Calculated properties

r2SCAN gives SrMg3In (Fm-3m) a magnetic moment of 0.00 μB per atom. r2SCAN+U gives Rb2MgNiF6 (P4/mmm) a magnetic moment of 0.00 μB per atom. As measured, TiNiO3 (R-3) has a saturation moment per atom of 0.446 μB (in a saturating field, 1.5 K, pulsed-field magnetisation). PBEsol+U gives rhombohedral TiNiO<sub>3</sub> (R32) (88% unlike-species pairs, R32 ordering) (remark: not the ground state) a magnetic moment of 0.40 μB per atom. r2SCAN predicts that zircon-type VLaO<sub>4</sub> has a magnetic moment of 0.00 μB per atom. r2SCAN+rVV10 gives ScCo4Zn (F-43m) (+4.5% uniaxial strain along [111], other dimensions held) a magnetic moment of 0.99 μB per atom. r2SCAN+rVV10 gives HfVS3Te (P3m1) (+1.5% biaxial strain in the (0001) plane) a magnetic moment of 0.20 μB per atom. r2SCAN predicts that Ba2La2NiAs4 (Ibam) has a magnetic moment of 0.00 μB per atom. r2SCAN predicts that VMn2B4 (Immm) has a magnetic moment of 0.65 μB per atom. PBEsol predicts that rhombohedral AgCo<sub>4</sub> (R-3m) (same cell size and shape as Co<sub>4</sub>Cu) has a magnetic moment of 1.23 μB per atom. r2SCAN+rVV10 gives monoclinic NpTlNaS<sub>3</sub> (P2<sub>1</sub>/m) a magnetic moment of 0.00 μB per atom. r2SCAN gives Ba2Sn2Bi (Cmmm) a magnetic moment of 0.00 μB per atom. r2SCAN+rVV10 predicts that rhombohedral Ba<sub>3</sub>P<sub>2</sub>O<sub>8</sub> (R-3m) has a magnetic moment of 0.00 μB per atom. r2SCAN+rVV10 gives orthorhombic Fe<sub>2</sub>ThP<sub>2</sub> (Pnma) a magnetic moment of 0.00 μB per atom. r2SCAN+U+rVV10 gives InCrF6 (C2/m) a magnetic moment of 0.38 μB per atom. r2SCAN predicts that tetragonal GaMn<sub>3</sub>Cr<sub>2</sub> (P4/mmm) has a magnetic moment of 0.82 μB per atom. PBEsol gives rhombohedral VFeSc<sub>2</sub>O<sub>6</sub> (R3) (-2.4% biaxial strain in (0001), no Poisson relaxation) (remark: doubtful) a magnetic moment of 0.30 μB per atom.